Crystal  Space group  System  experimental value  Method  Cell volume per atom [Å^3/atom]
alpha-germanium nitride  -  -2.4% strain applied along the [11-20] axis  -  DFT-PBEsol  12.3
ZrSnSe4  Imm2  -  -  r²SCAN+rVV10  26.5
C4H12Br4CuN2  C2/c  at 3 GPa  -  DFT (LDA)  10.0
Mg2Pd3Sb  P-3m1  -  -  PET-OMat-S (machine-learned potential)  17.0
Li2NiW2O8  P-1  -  volume 10.34 Å³/atom (diffraction)  r²SCAN+U  10.3
Ta2NbRu6Pt3  C2/m  at 8 GPa  -  SevenNet-0 (machine-learned potential)  14.8
SnGe3Se3Te  Amm2  (100) biaxial strain, ε = +1%  -  SevenNet-l3i5 (machine-learned potential)  26.2
Cr3MnB8  Pm  -  -  DFT (r2SCAN)  7.7
NbW4Mo  Amm2  -  -  hybrid DFT (HSE06)  16.0
Ba2Cu3Se5  Cmmm  -  -  HISS  27.6
Co3InSnS2  R-3m  -  -  DFT (r2SCAN)  15.4
Sc3Ru2Pt  P4/mmm  -  -  r²SCAN+rVV10  16.5